Computed values

| crystal | space group | case | theory | remark | result | expt. |
|---|---|---|---|---|---|---|
| CuIrRhZr | Pmmm, orthorhombic | - | r2SCAN meta-GGA | - | hull distance 27 meV/atom; atomization energy per atom 6.16 eV atom⁻¹; density of states at the Fermi energy 0.83 per eV per atom; band value of the electronic specific heat coefficient 7.88 mJ/(mol K²); mass density 12.54 g/cm^3; formation energy per atom including spin-orbit coupling -0.614 eV atom⁻¹ | - |
| delta-HfN | - | - | r2SCAN meta-GGA | - | hull distance 39 meV/atom; atomization energy per atom 7.45 eV atom⁻¹; density of states at the Fermi energy 0.30 per eV per atom; band value of the electronic specific heat coefficient 1.40 mJ/(mol K²); mass density 13.8 g/cm^3; formation energy per atom including spin-orbit coupling -1.873 eV atom⁻¹ | cohesive energy 8.03 eV per atom (NaCl type), Sommerfeld coefficient 2.72 mJ/(mol K²) (nearly stoichiometric composition), density 14 g/cm³ (theoretical density), formation enthalpy -88.2 kcal/mol (B1, 298 K) |
| AlTiMg2 | P4/mmm, tetragonal | - | PBEsol+DMFT | - | Sommerfeld coefficient 7.232 mJ/(mol K²) | - |
| Ga2AgPt3 | P4/mmm, tetragonal | - | r2SCAN meta-GGA | - | hull distance 73 meV/atom; atomization energy per atom 4.72 eV atom⁻¹; density of states at the Fermi energy 0.32 per eV per atom; band value of the electronic specific heat coefficient 4.62 mJ/(mol K²); mass density 15.15 g/cm^3; formation energy per atom including spin-orbit coupling -0.420 eV atom⁻¹ | - |
| Au3Pd6Mn | Pbam, orthorhombic | - | r2SCAN meta-GGA | - | hull distance 46 meV/atom; atomization energy per atom 3.99 eV atom⁻¹; density of states at the Fermi energy 0.54 per eV per atom; band value of the electronic specific heat coefficient 12.8 mJ/(mol K²); mass density 13.57 g/cm^3; formation energy per atom including spin-orbit coupling -0.183 eV atom⁻¹ | - |
| CuMgZn2Se4 | I-42m | - | r2SCAN meta-GGA | - | constant-volume heat capacity at 50 K 67.2 J/(mol K); constant-volume heat capacity at 100 K 131.2 J/(mol K); constant-volume heat capacity at 200 K 176.8 J/(mol K); constant-volume heat capacity at 298 K 188.8 J/(mol K); constant-volume heat capacity at 600 K 196.8 J/(mol K); constant-volume heat capacity at 1000 K 198.4 J/(mol K) | - |
| Fe3Ir5CoNi | Pm | - | PBEsol+DMFT | - | Sommerfeld coefficient 65.65 mJ/(mol K²) | - |
| Al2AuPtCa | P4/nmm, tetragonal | - | r2SCAN meta-GGA | - | hull distance 38 meV/atom; atomization energy per atom 4.57 eV atom⁻¹; density of states at the Fermi energy 0.51 per eV per atom; band value of the electronic specific heat coefficient 6.05 mJ/(mol K²); mass density 8.29 g/cm^3; formation energy per atom including spin-orbit coupling -0.902 eV atom⁻¹ | - |
| MoVPt2S8 | P2 | on the lattice of MoVPt2Se8 | PBEsol+DMFT | - | Sommerfeld coefficient 43.86 mJ/(mol K²) | - |
| GaY4Ge3 | Pmm2, orthorhombic | - | r2SCAN meta-GGA | - | hull distance 10 meV/atom; atomization energy per atom 4.81 eV atom⁻¹; density of states at the Fermi energy 0.52 per eV per atom; band value of the electronic specific heat coefficient 9.84 mJ/(mol K²); mass density 5.81 g/cm^3 | - |
| Rh4GeSb3 | Pm, monoclinic | - | a learned potential, harmonic, on a structure that the potential relaxed and DFT didn't | - | upper edge divided by lower edge of the lowest-frequency gap in the phonon spectrum computed with a machine-learning force field (1 without a gap) 1; zero-point vibrational energy (ZPVE) from a machine-learning interatomic potential 29.8 meV/atom; vibrational entropy at 298 K by a learned potential 270.4 J/(mol K) | - |
| Ni2Si | Fm-3m | - | PBEsol+DMFT | - | Sommerfeld coefficient 6.786 mJ/(mol K²) | - |
| Cu6Sn5 with Pd on 4 of 12 Cu sites and Bi on 5 of 10 Sn sites | - | - | r2SCAN meta-GGA | it fails the test of stability | ΔV/V on formation from the elements -9.43 %; heat of formation (ΔH_form) -0.123 eV/atom; formation energy relative to competing phases 0.090 eV/atom | - |
| Mn2CoTe4 | C2/m, monoclinic | - | r2SCAN meta-GGA | - | hull distance 85 meV/atom; atomization energy per atom 3.23 eV atom⁻¹; density of states at the Fermi energy 0.37 per eV per atom; band value of the electronic specific heat coefficient 6.09 mJ/(mol K²); mass density 6.83 g/cm^3; formation energy per atom including spin-orbit coupling -0.329 eV atom⁻¹ | - |
| Pt3Pd3Cr2 | Pmmm, orthorhombic | - | r2SCAN meta-GGA | - | hull distance 25 meV/atom; atomization energy per atom 4.80 eV atom⁻¹; density of states at the Fermi energy 1.27 per eV per atom; band value of the electronic specific heat coefficient 23.84 mJ/(mol K²); mass density 14.13 g/cm^3; formation energy per atom including spin-orbit coupling -0.252 eV atom⁻¹ | - |
| Li3Ce2MnSe6 | C2/m | - | r2SCAN meta-GGA | - | hull distance 25 meV/atom; atomization energy per atom 4.20 eV atom⁻¹; density of states at the Fermi energy 0.87 per eV per atom; band value of the electronic specific heat coefficient 24.6 mJ/(mol K²); mass density 4.96 g/cm^3 | - |
| Ni4MnY | Cmmm, orthorhombic | - | r2SCAN meta-GGA | - | hull distance 6 meV/atom; atomization energy per atom 4.65 eV atom⁻¹; density of states at the Fermi energy 0.58 per eV per atom; band value of the electronic specific heat coefficient 8.22 mJ/(mol K²); mass density 7.52 g/cm^3 | - |
| InAu4Y2Ca | R-3m, rhombohedral | - | r2SCAN meta-GGA | - | hull distance 52 meV/atom; atomization energy per atom 4.13 eV atom⁻¹; density of states at the Fermi energy 0.43 per eV per atom; band value of the electronic specific heat coefficient 8.16 mJ/(mol K²); mass density 10.56 g/cm^3; formation energy per atom including spin-orbit coupling -0.840 eV atom⁻¹ | - |
| GaCu2SrSi | Imm2, orthorhombic | - | r2SCAN meta-GGA | - | hull distance 82 meV/atom; atomization energy per atom 3.72 eV atom⁻¹; density of states at the Fermi energy 0.36 per eV per atom; band value of the electronic specific heat coefficient 4.25 mJ/(mol K²); mass density 5.74 g/cm^3 | - |
| amorphous As34S34Se32 | - | - | r2SCAN+rVV10 | a learned potential made the glass | vibrational entropy (300 K) 4.56 k_B per atom; energy of zero-point motion 32.1 meV/atom | - |
| amorphous Si73H27 at 2.288 g/cm³ | - | - | r2SCAN+rVV10 | a learned potential made the glass | vibrational entropy (300 K) 2.01 k_B per atom; energy of zero-point motion 100 meV/atom | - |
| Pt2Fe3 | Fdd2, orthorhombic | - | r2SCAN meta-GGA | - | hull distance 108 meV/atom; atomization energy per atom 5.25 eV atom⁻¹; density of states at the Fermi energy 0.46 per eV per atom; band value of the electronic specific heat coefficient 5.45 mJ/(mol K²); mass density 13.44 g/cm^3; formation energy per atom including spin-orbit coupling -0.168 eV atom⁻¹ | - |
| Bi2CoSnO6 | P21/c | - | r2SCAN+U | - | constant-volume heat capacity at 50 K 49 J/(mol K); constant-volume heat capacity at 100 K 105 J/(mol K); constant-volume heat capacity at 200 K 176 J/(mol K); constant-volume heat capacity at 298 K 208 J/(mol K); constant-volume heat capacity at 600 K 238 J/(mol K); constant-volume heat capacity at 1000 K 245 J/(mol K) | - |
| PdCo2PtGe2 | P3m1 | - | PBEsol+DMFT | - | Sommerfeld coefficient 13.932 mJ/(mol K²) | - |
| Fe2Be3Si6O18 | P6/mcc, hexagonal | - | r2SCAN+U, quasi-harmonic to first order, at constant pressure, with the electrons' part, if any | - | CP (r²SCAN+U, T = 300 K) 444 J/(mol K) | - |
| foordite Nb2SnO6 | - | - | r2SCAN meta-GGA | - | vibrational contribution to the entropy at 50 K 13.5 J/(mol K); vibrational contribution to the entropy at 100 K 48.6 J/(mol K); vibrational contribution to the entropy at 200 K 123.3 J/(mol K); vibrational contribution to the entropy at 298 K 186.3 J/(mol K); vibrational contribution to the entropy at 600 K 322.2 J/(mol K); vibrational contribution to the entropy at 1000 K 431.1 J/(mol K) | - |
| Ti4SiC2S | P-6m2 | - | r2SCAN meta-GGA | - | hull distance 33 meV/atom; atomization energy per atom 6.33 eV atom⁻¹; density of states at the Fermi energy 0.36 per eV per atom; band value of the electronic specific heat coefficient 6.80 mJ/(mol K²); mass density 4.51 g/cm^3 | - |
| IrMn2 | Fd-3m, cubic | - | PBEsol+DMFT | - | Sommerfeld coefficient 38.85 mJ/(mol K²) | - |
| MoTaSi | P-62m, hexagonal | - | PBEsol+DMFT | - | Sommerfeld coefficient 2.442 mJ/(mol K²) | - |
| amorphous Ge30Sb8Se35Te27 | - | - | r2SCAN+rVV10 | a learned potential made the glass | vibrational entropy (300 K) 5.27 k_B per atom; energy of zero-point motion 23.8 meV/atom | - |
| Ca6Sn2ON | Fm-3m | - | r2SCAN meta-GGA | - | hull distance 0.0 meV/atom; atomization energy per atom 4.06 eV atom⁻¹; density of states at the Fermi energy 0.47 per eV per atom; band value of the electronic specific heat coefficient 11.1 mJ/(mol K²); mass density 3.70 g/cm^3; formation energy per atom including spin-orbit coupling -1.400 eV atom⁻¹ | - |
| Zn20Ru2U | Fd-3m, cubic | - | r2SCAN meta-GGA | - | hull distance 6 meV/atom; atomization energy per atom 2.22 eV atom⁻¹; density of states at the Fermi energy 0.30 per eV per atom; band value of the electronic specific heat coefficient 16.3 mJ/(mol K²); mass density 8.27 g/cm^3; formation energy per atom including spin-orbit coupling -0.157 eV atom⁻¹ | Sommerfeld coefficient 187.9 mJ/(mol K²) (roughly, at a low temperature, by relaxation calorimetry, on a single crystal) |